| formula | space group | case | measured | method | remark | result |
|---|---|---|---|---|---|---|
| HfV2NbN4 | P-6m2 | - | - | r2SCAN meta-GGA | - | lowest zone-center optical phonon frequency (negative if imaginary) 89.36 1/cm |
| GdBrCl | P3m1 | - | - | r²SCAN+rVV10 | - | ρ 5.42 g/cc; signed distance to the hull of all other phases (positive above) -4 meV atom⁻¹; E_coh 4.56 eV per atom |
| LiMnNiSi | F-43m | double counting: fixed, kelvin: 600 | - | PBEsol+DMFT at 600 K with a fixed double counting, paramagnetic | - | band gap of the paramagnetic state from DMFT 0.0 eV; maximum persistent local magnetic moment along one axis in the paramagnetic state (DMFT) 3.4 μB; largest single-axis instantaneous local moment from dynamical mean-field theory 3.56 μB |
| RbKSe | P4/nmm | - | - | the Bethe-Salpeter equation (on r²SCAN's bands) | - | Bethe-Salpeter binding energy Eb of the first singlet exciton 0.395 eV; first bright exciton energy above S1 175 meV; total oscillator strength density of the lowest-lying bright exciton 1.42 per nm³; oscillator strength of the first bright exciton along its strongest polarization direction 2.1 per nm³ |
| ScAlO3 perovskite | Pnma | - | bulk modulus = 218 GPa (isothermal equation of state from diffraction to 5.2 GPa) | r2SCAN meta-GGA | - | B0 229 GPa |
| bertrandite Be4Si2O7(OH)2 | - | - | density = 2.61 g/cm³ (bertrandite) | r²SCAN+rVV10 | - | ρ 2.66 g/cc; signed distance to the hull of all other phases (positive above) -5 meV atom⁻¹; E_coh 5.97 eV per atom |
| CdThBr6 | P-31c | - | - | r2SCAN meta-GGA | - | ρ 4.66 g/cc; signed distance to the hull of all other phases (positive above) 29 meV atom⁻¹; E_coh 3.49 eV per atom |
| Ce3N4 | R-3m | - | - | r2SCAN meta-GGA | - | magnetic moment per atom 0.00 Bohr magnetons per atom |
| AlBAs2 | R3m | at p = 15 GPa | - | GGA-PBEsol | - | lowest zone-center optical phonon frequency (negative if imaginary) 59.70 1/cm |
| TiO2 | C2/m | - | TiO2 (phase not stated): formation enthalpy = -944.7 kJ/mol (298 K) | r²SCANh | - | enthalpy of formation -3.31 eV per atom |
| MgBrCl | P3m1 | - | - | HSE06+D3 | - | magnetic moment per atom 0.00 Bohr magnetons per atom |
| CsCl-type YCu | - | - | C44 = 32.3 GPa (300 K, experiment quoted from Morris et al. 2004), Poisson's ratio = 0.3 (from measured elastic constants) | GGA-PBE | - | elastic stiffness c44 36.50 GPa; orientationally averaged unscreened plasma frequency 5.040 eV; direction-averaged ρλ 11.68 10⁻¹⁶ Ω m²; Poisson's ratio νH in the Hill approximation 0.284; speed of sound (longitudinal, polycrystalline) 4.410 km/s; transverse sound velocity vt of the polycrystalline aggregate 2.423 km/s |
| LaRuGe | P4/nmm | - | - | r2SCAN meta-GGA | - | magnetic moment per atom 0.00 Bohr magnetons per atom |
| LaInSTe | R3m | - | - | HSE06@PBE | - | theoretical energy band gap 1.39 eV |
| Nb | Im-3m | -0.75% biaxial strain in the (001) plane | - | GGA-PBE | - | resistivity–mean free path product in the basal plane 3.811 10⁻¹⁶ Ω m²; product of resistivity and electron mean free path along the c direction 3.857 10⁻¹⁶ Ω m² |
| h-ScN | P6_3/mmc | - | ScN (Fm-3m): density = 4.2 g/cm³ | GGA-PBEsol | - | ρ 3.709 g/cc; average distance from each atom to its closest neighbor 2.134 Å; mean nearest-neighbour (NN) distance of scandium for a coordination number of 4 2.158 Å |
| CaCO3 | Cmcm | - | - | r2SCAN meta-GGA | - | magnetic moment per atom 0.00 Bohr magnetons per atom |
| KAsSe2 | C2/c | - | - | DD-r²SCANH with spin-orbit coupling | - | DD-r2SCANH minimum direct gap minus fundamental gap 0.11 eV |
| C | Fd-3m | uniaxial strain ε = +0.8% along [001] | - | GGA-PBE | - | lowest zone-center optical phonon frequency (negative if imaginary) 1289 1/cm |
| LaAsS3 | P2_1/m | - | - | GGA-PBE | - | me* 0.44 m₀ |
| B2 MgLa | Pm-3m | uniaxial strain ε = +1% along [001] | - | r2SCAN meta-GGA | - | 300 K lattice-scattering resistivity in the basal plane 62.01 uOhm cm; phonon contribution to the c-axis resistivity at 300 K 59.40 uOhm cm; λep 0.631; mean free path of electrons at 300 K 2.886 nm |
| SrCd2P2 | P-3m1 | - | - | HSE06 with spin-orbit coupling where it matters | - | me* 0.14 m₀ |
| RbLaS2 | R-3m | - | - | DFT-LDA | - | me* 0.59 m₀ |
| wurtzite CdSe | - | - | band gap = 1.74 eV (300 K) | HSE06@PBE | - | theoretical energy band gap 1.43 eV |
| Cs3BN2 | I4/mmm | (213) surface | - | r²SCAN+rVV10 | may be polar | specific surface energy 0.26 J/m² |
| MnCrO4 | Cmmm | - | - | PET-OMat, quasi-harmonic to first order, on a structure that the potential relaxed and DFT didn't | - | αc (300 K, MLIP) 5.3 ppm/K |
| KIO3 | R3 | - | - | r2SCAN meta-GGA | - | highest zone-centre vibrational wavenumber excluding the longitudinal-optical (LO) shift 797 1/cm; dS/dΩ of the strongest Raman line within 700–1400 cm⁻¹ 1039.1 10⁻⁹ per cm and steradian; total Raman scattering efficiency in the 700–1400 cm⁻¹ range (excluding LO modes) 2279.9 10⁻⁹ per cm and steradian; fraction of the full spectrum's integrated Raman intensity due to the strongest line from 700 to 1400 cm⁻¹ 33 % |
| TlAlTe2 | P2_1/c | - | - | r²SCAN+rVV10 | - | ρ 6.24 g/cc; signed distance to the hull of all other phases (positive above) 40 meV atom⁻¹; E_coh 3.29 eV per atom |
| CrOBr | Pmmn | transition: Curie | - | r²SCAN+rVV10 fit to orders | - | paramagnetic Curie temperature θp by total-energy mapping of magnetic orders 97 K |
| TaMoN2 | P-6m2 | - | - | GGA-PBEsol | - | elastic stiffness c13 221.4 GPa; elastic stiffness c33 765.6 GPa; elastic stiffness c44 158.5 GPa; orientationally averaged unscreened plasma frequency 5.401 eV; ħω_p,ab 5.272 eV; ωp ∥ c 5.651 eV |
| HfSnSe4 | C2/m | sheet, number of layers: 2 | - | PBE+D3(BJ) | - | cleavage energy 0.40 J/m² |
| K2FeO3 | Cmcm | double counting: following, kelvin: 600 | - | PBEsol+DMFT at 600 K, paramagnetic | - | maximum persistent local magnetic moment along one axis in the paramagnetic state (DMFT) 3.6 μB; largest single-axis instantaneous local moment from dynamical mean-field theory 3.82 μB |